Compound	Symmetry	System	experiment	Functional	Remark	Result
Ag<sub>2</sub>MgGeSe<sub>4</sub>	I-42m, tetragonal	-	-	r2SCAN, averaged at 300 K	-	direction-averaged hole mass 0.921 m₀
GeOS	Cmc2<sub>1</sub>, orthorhombic	-	-	r2SCAN+rVV10	-	net magnetic moment μ 0.0 μB/atom
Ba<sub>3</sub>CaS<sub>4</sub>	Pm-3m, cubic	-	-	GGA-PBE	doubtful: the cell and its end members may not have kept one structure	mixing energy relative to CaS and BaS in the Fm-3m structure 81.53 meV atom⁻¹
Ba<sub>3</sub>GaS<sub>4</sub>Br	I4/mcm, tetragonal	-	-	r2SCAN+rVV10	-	ΔE<sub>f</sub> -2.1 eV per atom
Cu(0.072% Ta) alloy with 120 nm grains separated by Σ5(100) twist boundaries	-	-	-	PBE activation and segregation energies in a Korhonen-type stress, solute and void model	-	log10 hours to failure 4.36
BeTe	F-43m	at 6 GPa	BeTe (zinc blende (B3), F-43m) at ambient pressure: bulk modulus = 66.8 GPa (powder, 300 K)	PET-OMAD-S (machine-learned potential)	-	compression modulus 82 GPa
chalcopyrite lithium indium ditelluride	-	-	-	r2SCAN+rVV10	-	net magnetic moment μ 0.0 μB/atom
In<sub>3</sub>Al<sub>3</sub>P<sub>3</sub>Sb<sub>2</sub>As	P31m, trigonal	(10-10) surface, film thickness 6.3 Å	-	B3LYP	-	surface electron affinity (EA) 4.0 eV